Values from experiment

Experiment gives Pb2Nb2O7 (cubic pyrochlore, Fd-3m, 88 atoms per cell) a volume of the unit cell of 1160 Å³. Experiments find that Nb2C (hexagonal, P-31m, 9 atoms per cell) has a volume of the unit cell of 126.3 Å³. Experiments find that LaOCl (PbFCl type, P4/nmm, Z = 2, X-ray diffraction) has a volume of the unit cell of 116.2 Å³. Experiment gives TiN (rock-salt, Fm-3m, 8 atoms per cell, relaxed) a volume of the unit cell of 76.33 Å³. Experiments find that LaSeF (P4/nmm, 6 atoms per cell, X-ray diffraction) has a volume of the unit cell of 122.5 Å³. Experiments find that Be2Ti (C15, Fd-3m, 24 atoms per cell) has a volume of the unit cell of 268.3 Å³. Experiments find that Sr2CoReO6 (rock-salt-ordered double perovskite, I4/m, Z = 2) has a volume of the unit cell of 246.3 Å³. Experiment gives Ag2F (CdI2 type (C6), P-3m1, 3 atoms per cell) a volume of the unit cell of 44.88 Å³.